Simulation summary

Compound & Symmetry & Case & Theory & Remark & Result & measured \\
\hline
sodium rhenium sulfide (Na$_{2}$Re$_{3}$S$_{6}$) & C2/c, No. 15 & - & r²SCAN & - & energy above the convex hull 0.0 meV/atom; cohesive energy E$_{c}$ 4.74 eV atom⁻¹; mass density 5.96 g/cc; SOC-corrected formation energy -0.849 eV atom⁻¹ & - \\
barium niobium fluoride (BaNb$_{2}$F$_{12}$) & P1, No. 1 & - & r²SCAN & signs depend on the cell's orientation & electro-optical coefficient r22 2.83 pm/V; electro-optical coefficient r12 -2.22 pm/V; electro-optical coefficient r61 -1.97 pm/V; electro-optical coefficient r53 -0.83 pm/V; electro-optical coefficient r42 -0.82 pm/V; electro-optical coefficient r51 -0.73 pm/V & - \\
MoSBr & F-43m & - & HSE06 + spin-orbit coupling & - & S$_{undoped}$(900 K) with DOS scattering -972 μV/K & - \\
Ti-Ga compound Ti$_{3}$Ga$_{7}$ & C2/m, No. 12 & - & MACE-MPA-0 (machine-learned potential) & - & bulk modulus 108 GPa & - \\
ZnPt$_{2}$RhMg$_{2}$Y$_{3}$ & Amm2, No. 38 & - & r²SCAN & - & unscreened Drude ħω_p 3.17 eV; smallest principal Drude plasma energy ħω_p 2.71 eV; lowest plasmon excitation energy 12.45 eV; plasmonic quality factor −ε$_{1}$/ε$_{2}$ at 633 nm 0.57; solar-weighted absorptance of an optically thick sample 39 %; T$_{lum}$ (film thickness 10 nm) 38 % & - \\
Cu4FeGe2S7 & C2 & - & r²SCAN & - & modulus of rigidity 35.9 GPa; elastic modulus (E) 94.2 GPa; Poisson coefficient 0.31; mass density 4.40 g/cc; modulus of hydrostatic compression 82.5 GPa; universal anisotropy index A^U 0.90 & density 4.35 g/cm³ (monoclinic, X-ray density) \\
Rb$_{3}$OCl & Pnma, No. 62 & - & r²SCAN & - & magnetization M 0.0 μB/atom & - \\
SrYAgS3 & C2/m & - & r²SCAN & without LO-TO splitting & ω$_{max}$(Γ) 295 1/cm & - \\
beta-yttrium disilicate & - & (100) in-plane biaxial strain of +0.75% & GGA-PBEsol & - & lowest Γ-point phonon frequency excluding acoustic modes (imaginary reported as negative) 111.6 1/cm; average electronic part of the relative permittivity 3.277; n$_{avg}$ (long-wavelength limit, mean over directions) 1.810 & unstrained Y2Si2O7 (phase not stated): refractive index 1.731 (at 589 nm, least principal value) \\
U4Ru7Ge6 & Im-3m & - & r²SCAN & - & magnitude of m$_{s}$(U) with SOC 1.61 μB; magnitude of m$_{s}$(Ru) with SOC 0.30 μB; total spin magnetization with SOC 5.64 μB per formula unit & - \\
cesium silver cadmium chloride (CsAgCdCl$_{4}$) & P2$_{1}$/m, No. 11 & - & r2SCAN+rVV10 & - & Cs 5p electron count per atom (filled states) 6.0; Cs 5p-band center vs. VBM (occupied states) -7.01 eV; Ag 4d electron count per atom (filled states) 9.9; Ag 4d-band center vs. VBM (occupied states) -1.76 eV; Cd 4d electron count per atom (filled states) 10; Cd 4d-band center vs. VBM (occupied states) -7.65 eV & - \\
CsCm$_{2}$Ti$_{2}$NbO$_{10}$ & Cm, No. 8 & - & r²SCAN & - & total moment μ$_{tot}$ 0.00 μB per formula unit & - \\
Ba8Br15 & Pm & - & r2SCAN+rVV10 & - & mass density 4.83 g/cc; cohesive energy E$_{c}$ 4.23 eV atom⁻¹ & - \\
Nb2W5Mo5 & C2/m & - & r²SCAN & - & unscreened Drude ħω_p 6.88 eV; smallest principal Drude plasma energy ħω_p 6.73 eV; lowest plasmon excitation energy 10.85 eV; plasmonic quality factor −ε$_{1}$/ε$_{2}$ at 633 nm 0.04; solar-weighted absorptance of an optically thick sample 35 %; T$_{lum}$ (film thickness 10 nm) 17 % & - \\
thallium promethium actinium selenide (Tl$_{3}$PmAc$_{2}$Se$_{6}$) & C2/m, No. 12 & - & HSE & 4f levels left out & theoretical band gap 2.1 eV & - \\
zinc germanium phosphide & Aem2, No. 39 & - & r²SCAN & - & a-axis lattice constant 7.691 Å; lattice constant b 7.699 Å; lattice parameter c 10.78 Å; mass density 4.160 g/cc; average nearest-neighbor distance 2.313 Å & ZnGeP2 (chalcopyrite, I-42d): density 4.17 g/cm³ \\
cesium beryllium indium fluoride (CsBe$_{2}$InF$_{8}$) & C2/m, No. 12 & - & r²SCAN & - & energy above the convex hull 15 meV/atom; cohesive energy E$_{c}$ 4.70 eV atom⁻¹; mass density 3.57 g/cc & - \\
Ca$_{3}$SbP & Pnma, No. 62 & - & r2SCAN+rVV10 & - & theoretical minimum direct band gap 1.47 eV; theoretical band-gap energy (incl. SOC) 1.40 eV & - \\
NbPd6Zn & P4/mmm & neutral Nb-on-Zn antisite, 32-atom cell & r2SCAN+SOC & - & near-Fermi-level density of states (DOS, window half-width ≈ 0.4 eV) 0.319 states/eV per atom & - \\
hexagonal V$_{2}$AlC(0001) on top of rhombohedral GaF$_{3}$(0001) & - & - & r2SCAN+rVV10 & this method failed a lab check: work of separation & W$_{sep}$ 2.98 J/m² & - \\
cesium potassium copper phosphide (Cs$_{3}$KCu$_{2}$P$_{2}$) & Pm, No. 6 & - & r2SCAN+rVV10 & - & V/N 30 Å^3/atom & - \\
strontium iron carbide (SrFeC) & P4/nmm, No. 129 & - & r2SCAN+rVV10 & - & plasma frequency 1.00 eV; √⟨v_F²⟩ 1.74 ×10⁵ m/s; bulk resistivity × electron mean free path 93.8 ×10⁻¹⁶ Ω m²; ħω_p,min 0.57 eV; largest intraband plasma frequency 1.16 eV; resistivity × MFP along the best axis 71.6 ×10⁻¹⁶ Ω m² & - \\
CeN & P63mc & - & r²SCAN & - & V/N 20 Å^3/atom & CeN (Fm-3m): volume 15.73 Å³/atom (diffraction) \\
Fr2Li3IBr4 & Cm & - & r²SCAN & doubtful & directionally averaged hole effective mass (harmonic mean) 1.394 mₑ & - \\